Calculated properties

| Formula | Space group | Case | experiment | Method | Average volume per atom [Å³ per atom] |
|---|---|---|---|---|---|
| Hf5Te4 | I4/m | +1% biaxial strain in the (001) plane | - | PET-MAD-S 1.6 (machine-learned potential) | 24.5 |
| orthorhombic TlBa2DyS5 | Cmc21, orthorhombic | - | - | r2SCAN+rVV10 | 26.6 |
| Zr3Te2 | I4/mmm | +3% biaxial strain in the (001) plane | - | rev-vdW-DF2 | 26.0 |
| FeRh4Si2 | R-3m | - | - | PET-OMat-S (machine-learned potential) | 13.9 |
| trigonal Mg2SSe | P3m1, trigonal | - | - | PET-OMat-S (machine-learned potential) | 25.0 |
| tetragonal stannous sulfide (SnS) | P41212, tetragonal | - | SnS (Pnma): volume = 24.31 Å³/atom (diffraction) | r2SCAN+rVV10 | 24.1 |
| orthorhombic WIrO4 | Cmmm, orthorhombic | biaxial ε_∥ = -0.5%, (100) plane | - | PBEsol | 10.9 |
| Ba2NiCoN2 | Pmmm | - | - | r2SCAN | 18.7 |
| monoclinic Cs2SrZn2Se2S2 | C2/m, monoclinic | - | - | PET-OMAD-S+D3(BJ) (machine-learned potential) | 26.9 |
| tetragonal LaGa6 | P4/mmm, tetragonal | - | - | PBEsol | 19.8 |
| BaAu3GaS4 | C2221 | - | - | r2SCAN | 25.4 |
| trigonal LiLuSTe | P3m1, trigonal | - | - | HSE06 | 25.6 |
| tetragonal Sr2MnZrO6 | I4/m, tetragonal | - | - | r2SCAN+U | 12.4 |
| orthorhombic triiron boride | Pnma, orthorhombic | - | - | r2SCAN | 9.9 |
| Rb2I2Br5 | P1 | - | - | r2SCAN+rVV10 | 38.2 |
| orthorhombic Rb2NpO3 | Cmc21, orthorhombic | - | - | r2SCAN | 21.6 |